DFT results

| compound | symmetry | case | functional | remark | result | experimental value |
|---|---|---|---|---|---|---|
| BaCa2O8V2 | R-3 | - | r2SCAN | - | electron density of states mass 14 m_e; effective density of conduction states at 300 K 1.3e+21 per cm³; distance to the next conduction band 0.03 eV; hole mass 5.6 m_e; hole density of states mass 18 m_e; effective density of valence states at 300 K 1.9e+21 per cm³ | - |
| Li2PaScTe4 | P2/m | - | r2SCAN+rVV10 | - | energy of formation -1.19 eV per atom | - |
| Ca4F14Zn3 | P-62m | - | r2SCAN | - | strongest Raman line 203 cm-1; strongest Raman line percent of area 18; strongest Raman line efficiency 6.5 ×10⁻⁹ per cm per sr; total Raman efficiency 36 ×10⁻⁹ per cm per sr; mean electronic permittivity 2.37 | - |
| LiO4RbSe | F-43m | - | HSE06 | - | volume 18.9 Å³ per atom | - |
| AlGaO3 | Pna2_1 | Si substitutional on Al, site 4a at 0.18 0.47 0.2 | r2SCAN with HSE06 band edges | - | transition level above valence band (+1/0) 5.26 eV; transition level below conduction band (+1/0) 0.02 eV | - |
| AuCu4Th | F-43m | - | r2SCAN | - | states at the Fermi level 0.51 per eV per atom | - |
| K2NaYCl6 | R-3 | - | SevenNet-0 (machine-learned potential) | - | volume 30.3 Å³ per atom | - |
| GaMoO6Sr2 | P2_1/c | - | r2SCAN+U shifted to the HSE06 gap | - | refractive index at long wavelengths 2.24; electronic permittivity 5.00; refractive index at 589 nm 1.92; birefringence at long wavelengths 0.011; birefringence at 589 nm 0.238; onset of direct absorption at 1 per μm 1.85 eV | - |
| interface of Ge with In0.0625Al0.9375As0.875P0.125, strained to GaAs (110) | - | - | HSE06 + SOC | - | hole barrier from the first layer into the second 1.24 eV; calculated first layer's gap 0.711 eV; calculated second layer's gap 1.95 eV | - |
| Ag2ZnGa6 | C2/m | - | r2SCAN | - | states at the Fermi level 0.24 per eV per atom | - |
| Ru4Ta3Zn | Pmmm | - | r2SCAN | - | unscreened plasma energy of free electrons 3.44 eV; least unscreened plasma energy over polarisations 2.30 eV; lowest plasmon 16.96 eV; sunlight absorbed by an opaque piece 45 %; daylight through a 10 nm film 16 %; width of hyperbolic range 0.00 eV | - |
| srebrodolskite (Ca2Fe2O5) | - | at 300 K | r2SCAN+U | - | lattice thermal conductivity 3.6 W/(m K); isotopically pure lattice thermal conductivity 3.6 W/(m K); lattice thermal conductivity in 100 nm grains 2.7 W/(m K); lattice thermal diffusivity 1.4 mm²/s; isochoric heat capacity 2.66 MJ/(m³ K); heat capacity weighted anharmonic linewidth percent of frequency 3.4 | - |
| Fe2Co | P-3m1 | - | r2SCAN | - | largest atomic moment 2.95 μB; magnetisation 2.45 T; size of the spin polarisation at Fermi level 32 %; lead of parallel spins over the best other order 267 meV per magnetic atom | Fe2Co (phase not stated): saturation magnetisation 2.43 T (298 K, saturation induction, approximate composition) |
| B2CdO6Si | R-3 | - | MACE-MPA-0 (machine-learned potential) | - | elastic constant C44 46.03 GPa; Poisson's ratio (Hill average) 0.288; longitudinal speed of sound in a polycrystal 7.655 km/s; transverse speed of sound in a polycrystal 4.176 km/s; elastic Debye temperature 656.0 K | - |
| ZnP2 | R3m | +1% biaxial strain in the (11-20) plane | BEEF-vdW | - | volume 16.8 Å³ per atom | unstrained ZnP2 (P43212): volume 19.82 Å³/atom (diffraction) |
| ordered Sc0.5Ga0.5N | P3m1 | - | r2SCAN | - | lowest optical phonon at the zone centre (negative if imaginary) 150.6 cm⁻¹ | - |
| Y4PdAl | F-43m | - | r2SCAN | - | plasma frequency 1.60 eV; rms Fermi velocity 1.69 ×10⁵ m/s; resistivity times mean free path 34.9 ×10⁻¹⁶ Ω m² | - |
| Pd(111) [Fm-3m]/AlN(11-20) [P6_3mc] interface | - | - | r2SCAN+rVV10 | - | shortest distance across 2.10 Å; interface dipole 0.701 eV | - |
| La(CO3)F | P-62m | - | r2SCAN | - | bulk over shear modulus 2.56; longitudinal sound speed 5.97 km/s; transverse sound speed 3.02 km/s; mean sound speed 3.39 km/s; Debye temperature 435 K; minimum lattice thermal conductivity 1.2 W/(m K) | - |
| MnNiRh3 | Pnma | - | r2SCAN | - | energy of formation -0.14 eV per atom | - |
| melt-quenched amorphous Al0.29Si0.27B0.23Ca0.21O1.53 | - | - | r2SCAN+rVV10 | a learned potential made the glass | density 2.572 g/cm³; Young's modulus 65.318 GPa; mean coordination of the cations 4.310; mean bond length 1.864 Å; formation energy -3.046 eV/atom | - |
| AgPuRbSe3 | Cmcm | - | r2SCAN+rVV10 | - | energy above hull 0.0 meV/atom; cohesive energy 3.94 eV/atom; density 6.62 g/cm³; formation energy with spin-orbit coupling -1.315 eV/atom | - |
| CsF4HgLi | P2_1/m | - | HSE06 | - | calculated band gap 4.53 eV | - |
| CaMgY | I4mm | - | r2SCAN | - | net moment 0.00 μB per atom | - |
| PtRh2Zn | Cmmm | - | r2SCAN | - | lowest optical phonon at the zone centre (negative if imaginary) 70.80 cm⁻¹ | - |
| cubic double perovskite AlNbO6Sr2 | - | +3% biaxial strain in the (001) plane | r2SCAN | - | volume 12.3 Å³ per atom | - |
| LaZr3 | P4/mmm | - | r2SCAN | - | resistivity times mean free path along worst axis 14.9 ×10⁻¹⁶ Ω m² | - |
| CoV7 | I4/mmm | - | r2SCAN | - | nearest neighbours (V–V) 2.53 Å; nearest neighbours (V–Co) 2.54 Å | - |
| wurtzite-derived Mg2N3Sb | Cmc2_1 | Mg vacancy | HSE06 | further charges may be stable | transition level above valence band (+2/0) 0.74 eV; transition level below conduction band (+2/0) 1.96 eV; transition level above valence band (0/-2) 2.57 eV; transition level below conduction band (0/-2) 0.13 eV | - |
| Rh3InPbS2 | R-3m | electrons | r2SCAN + SOC | The undoped crystal's own electrons and holes change the coefficient by 10 μV/K or more up to 10²¹ per cm³ at 300 K, up to 10²¹ at 600 K and up to 10²¹ at 900 K, and the second set's often at heavier doping and lower temperature too. Those values hang on the overlap, and on giving electrons and holes the same relaxation time. r2SCAN can close a real gap. HSE06 gives these bands no gap | highest power factor over relaxation time (300 K) 2.2 ×10¹⁰ W/(m K² s); highest power factor over relaxation time (600 K) 5.1 ×10¹⁰ W/(m K² s); highest power factor over relaxation time (900 K) 4.5 ×10¹⁰ W/(m K² s) | - |
| Sn3Si2 | R-3m | at 0.5 GPa | r2SCAN | - | lattice constant a 4.315 Å; lattice constant c 52.97 Å; density 4.810 g/cm³; mean distance to the nearest neighbour 2.553 Å; shortest distance from Si to its first shell of neighbours 2.344 Å; longest distance from Si to its first shell of neighbours 2.628 Å | - |
| Br6CaCuRb2 | P4/mmm | - | r2SCAN+rVV10 | - | energy of formation -1.59 eV per atom | - |